Simulation summary

Li3Mn(PO4)2 in C2/c, No. 15; HSE06; calculated minimum direct energy gap 3.62 eV
GeAsP in P21; r2SCAN+rVV10; mean atoms-in-molecules (AIM) charge on Ge 0.54 e; mean atoms-in-molecules (AIM) charge on As -0.12 e; mean atoms-in-molecules (AIM) charge on P -0.42 e
CaGa4O7 in C2/c, No. 15; PBEsol; V/N 13.5 Å³ per atom; vs experiment: volume 13.36 Å³/atom (diffraction)
ScInAlN3 in P-3m1, No. 164; PET-OMAD-S (machine-learned potential); lowest optical phonon frequency at Γ (imaginary shown as negative) 85.43 1/cm; directionally averaged lattice thermal conductivity κL at room temperature 8.349 W m-1 K-1; basal-plane (⊥ c) lattice thermal conductivity at room temperature 8.783 W m-1 K-1; lattice thermal conductivity in the c direction at room temperature 7.479 W m-1 K-1; directionally averaged lattice thermal conductivity at room temperature without isotope scattering 8.353 W m-1 K-1
CuSe2(010)/Cu2ZnGeS4(001) interface; r2SCAN+rVV10; shortest interatomic distance across the interface 2.36 Å; interface dipole potential 0.282 eV
ZrCuSiAs-type LaZnAsO in P4/nmm; r2SCAN; r.m.s. amplitude of thermal vibration of La along the c-axis at T = 298 K 0.083 Å; root-mean-square displacement of lanthanum perpendicular to the c axis at 298 K 0.074 Å; r.m.s. amplitude of thermal vibration of Zn along the c-axis at T = 298 K 0.113 Å; root-mean-square displacement of zinc perpendicular to the c axis at 298 K 0.102 Å; r.m.s. amplitude of thermal vibration of As along the c-axis at T = 298 K 0.091 Å; root-mean-square displacement of arsenic perpendicular to the c axis at 298 K 0.090 Å
Hf2Sn in I4/mmm, No. 139; HSE06; density of states within about 0.4 eV of the Fermi energy 0.396 states/eV per atom
CaMgPtIn in Amm2, No. 38; r2SCAN; bulk elastic modulus 64 GPa